PBE gives KFeS$_2$ (I-4m2, No. 119) a V/N of 22.6 Å³ per atom. In the lab, KFeS2 (C2/c) shows a volume of 24.80 Å³/atom (diffraction).
PBEsol predicts that AlB2-type NbB$_2$ has a density of states within about 0.2 eV of the Fermi energy of 0.333 states/eV per atom, a mean Fermi speed of 8.294 10⁵ m/s, an isotropically averaged Drude plasma energy of 8.505 eV, a free-carrier plasma energy in the ab plane of 8.373 eV, an ω$_p$ ∥ c of 8.765 eV and a mean ρ$_0$ × λ over crystal directions of 6.045 10⁻¹⁶ Ω m².
r²SCAN gives NaSnF3 (P63mc) a piezoelectric d coefficient for hydrostatic loading of 17.2 pC/N, a lowest principal piezoelectric d coefficient (E ∥ polar axis) of 2.3 pC/N, a maximum shear piezoelectric coefficient of 30.1 pC/N and a maximum thickness-shear mode (TSM) coupling k² of 18.0 %.
HSE06 with spin-orbit coupling predicts that CsCdAs (P6$_3$/mmc, No. 194) has a calculated band gap of 0.44 eV.
HSE06 gives Ba2CdWO6 (C2/m) an E$_f$ of -2.42 eV/atom.
r²SCAN+rVV10 gives FePO$_4$-II an E$_f$ of -2.15 eV/atom. Experiment gives FePO4 (phase not stated) a formation enthalpy of -299.6 kcal/mol (298 K).
GFN1-xTB (tight binding) predicts that zinc-blende AlAs (F-43m) (-0.75% biaxial strain in the (110) plane) has a lowest Γ-point phonon frequency excluding acoustic modes (imaginary reported as negative) of 341.7 1/cm.
PBEsol on HSE06 bands + spin-orbit coupling gives antifluorite K$_2$S (at 6 GPa) a one-third of the trace of the electron mobility tensor at 300 K of 87.02 cm²/Vs.
PBEsol predicts that Pb$_2$LaNbO$_6$ (Pmm2, No. 25) (-1% uniaxial strain along [001]) has a CBM effective mass of 0.40 m_0.
PBE gives Ca$_3$Ag$_2$Al$_7$ (R-3m, No. 166) a calculated band gap of 0.00 eV.
PBEsol gives YBi$_2$O$_4$Cl (P4/mmm, No. 123) a lowest Γ-point phonon frequency excluding acoustic modes (imaginary reported as negative) of 56.72 1/cm, a κ$_l$,avg (300 K) of 7.216 W/mK, a κ$_L$ (⊥ c, 300 K) of 10.21 W/mK, a κ$_{ph}$ ∥ c at 300 K of 1.231 W/mK and an orientation-averaged phonon thermal conductivity at 300 K for isotopically pure material of 7.238 W/mK.
PBEsol gives AlScIn$_2$N$_4$ (I-4m2, No. 119) a V/N of 11.3 Å³ per atom.
PBEsol predicts that rock-salt NaI has a calculated band gap of 3.58 eV. Measurements on NaI (Fm-3m) find a band gap of 6.0 eV.
r²SCAN linear response, mean field gives Ba3TiTc2O9 (P-3m1) a linear-response MFA antiferromagnetic transition temperature T_N of 861 K.
GLLB-SC gives In2AlP3 (P3m1) (+1% biaxial strain in the (11-20) plane) a calculated E$_g$^dir of 1.862 eV.
r²SCAN+rVV10 predicts that a neutral Cu vacancy in CuTe2Br (P21/c) has an E$_f$(V$_X$) for the least electronegative element X of 0.76 eV and a total magnetic moment change ΔM upon vacancy formation of 0.00 μB.
r²SCAN+rVV10 predicts that Ca4SbAsO (Pnma) has a crystallographic density D$_x$ of 3.53 g/cm³, a decomposition energy (negative if stable) of 81 meV per atom and a cohesive energy per atom of 4.36 eV/atom.
PET-OMAD-S (machine-learned potential) gives NbTa2 (P-3m1) (remark: without LO-TO splitting) a highest Γ-point phonon frequency of 161 1/cm.
r²SCAN+U gives RbMnFeF$_6$ (F-43m, No. 216) a crystallographic density D$_x$ of 3.83 g/cm³ and a decomposition energy (negative if stable) of 2 meV per atom.
LDA gives a sheet of 1T-PtSe2 (P-3m1) (2 layers) an energy of cleavage of 0.43 J/m^2.
r²SCAN+rVV10 gives La$_4$Gd$_2$Pb$_2$C (I4/mmm, No. 139) a crystallographic density D$_x$ of 8.38 g/cm³, a decomposition energy (negative if stable) of 33 meV per atom, a cohesive energy per atom of 4.92 eV/atom and an electronic density of states at the Fermi level N(E$_F$) of 0.61 per eV per atom.
PBEsol gives zinc-blende CdS (F-43m, No. 216) (+1.5% biaxial strain in the (111) plane) (remark: doubtful) a static dielectric constant of 10.2. Experiment gives unstrained CdS (hexagonal, P63mc) a static permittivity of 8.9 (single crystal).
r²SCAN gives ScNi$_4$In (F-43m, No. 216) a crystallographic density D$_x$ of 8.21 g/cm³, a decomposition energy (negative if stable) of -59 meV per atom, a cohesive energy per atom of 4.57 eV/atom and an electronic density of states at the Fermi level N(E$_F$) of 0.74 per eV per atom.
r²SCAN gives ScNbNi$_2$Sn$_2$ (R3m, No. 160) an E$_f$ of -0.52 eV/atom.
r²SCAN predicts that K$_2$Sr$_2$CuO$_2$(CO$_3$)$_2$ (Cmce, No. 64) has an E$_f$ of -2.11 eV/atom.
PBE predicts that ZrBH (R-3m) has a crystallographic density D$_x$ of 5.88 g/cm³, a decomposition energy (negative if stable) of 9 meV per atom, a cohesive energy per atom of 5.69 eV/atom and an electronic density of states at the Fermi level N(E$_F$) of 0.13 per eV per atom.
r²SCAN predicts that WPo$_3$O$_9$ (R-3, No. 148) has an E$_f$ of -1.42 eV/atom.
r²SCAN predicts that NaUOsO$_6$ (Cm, No. 8) has a net magnetization of 0.00 μ_B/atom.
r²SCAN gives Mo$_2$ZnN (P-6m2, No. 187) an E$_f$ of -0.19 eV/atom.
PBEsol gives rock-salt CaS (Fm-3m) (at 2 GPa) a static dielectric constant of 11.1. In the lab, CaS (Fm-3m) at ambient pressure shows a static permittivity of 9.3.
HSE06 predicts that Lu$_{10}$O$_{11}$(SeO$_3$)$_4$ (P1, No. 1) has a V/N of 14.4 Å³ per atom.
DD-r²SCANH with spin-orbit coupling predicts that BaZn$_2$P$_2$ (P-3m1, No. 164) has an energy by which the lowest direct gap exceeds the band gap with the DD-r2SCANH functional of 0.33 eV.